{"formula": "YCo6P4", "sg": "P-6m2", "xc": "DFT (r2SCAN)", "modulus of rigidity (G) [GPa]": 106, "Young's modulus [GPa]": 271}
{"formula": "Ti2WO6", "sg": "C2/m", "xc": "r2SCAN+U", "W-projected spin moment magnitude from a calculation with spin-orbit coupling [μB]": 0.91, "total ms (with SOC) [μB per formula unit]": 1.95}
{"formula": "Ta3CoGa2C", "sg": "Fd-3m", "xc": "DFT (r2SCAN)", "computed band gap with SOC [eV]": 0.00}
{"formula": "tantalum diboride", "sg": "I41/amd", "xc": "DFT (r2SCAN)", "incompressibility [GPa]": 321, "measured": "TaB2 (AlB2-type hexagonal, P6/mmm): bulk modulus 336.3 GPa (powder, equation of state from high-pressure X-ray diffraction)"}
{"formula": "Mg2Sn2As3P", "sg": "C2", "case": "Li on Mg's site", "xc": "r2SCAN+rVV10 with HSE06 band edges", "acceptor level (0/−) above Ev [eV]": 0.04, "acceptor level (0/−) below Ec [eV]": 1.44}
{"formula": "δ-titanium nitride", "case": "Sc substituting for Ti, 6.25% Sc doping", "xc": "LAK", "mean density of states in a window of roughly ±0.4 eV centred on EF [states/eV per atom]": 0.389}
{"formula": "Ti3Pd4Al", "sg": "Pmma", "xc": "DFT (r2SCAN)", "principal EFG component Vzz at the Al site [×10²¹ V/m²]": 0.41, "(Vxx − Vyy)/Vzz at the Al site": 0.92, "absolute value of eQV_zz/h at the aluminum nucleus [MHz]": 1.44, "highest ν_NQR(Al) [MHz]": 0.385}
{"formula": "ZnTa2O6", "sg": "Pbcn", "case": "interstitial Ta, in the growth that favours it most", "xc": "r2SCAN with HSE06 band edges", "remark": "further charges may be stable", "defect formation energy ΔHD,q (q = +3, EF = EV) [eV]": -7.28, "defect formation energy ΔHD,q (q = +2, EF = EV) [eV]": -3.29, "defect formation energy ΔHD,q (q = +1, EF = EV) [eV]": 0.75, "defect formation energy ΔHD,q (q = 0, EF = EV) [eV]": 5.00}
{"formula": "Sr3Au2Al7", "sg": "R-3m", "xc": "DFT (r2SCAN)", "DOS(EF) [per eV per atom]": 0.42}
{"formula": "PbSnSSe", "sg": "R3m", "xc": "DFT (LDA)", "lowest Γ-point phonon frequency excluding acoustic modes (imaginary reported as negative) [cm-1]": 29.92}
{"formula": "La5Sb3", "sg": "P63/mcm", "xc": "DFT (PBEsol)", "computed VBM–CBM gap [eV]": 0.00}
{"formula": "AuZnBi", "sg": "Cmcm", "xc": "r2SCAN+rVV10", "closest Au–Zn contact distance [Å]": 2.68, "closest Zn–Bi contact distance [Å]": 2.97}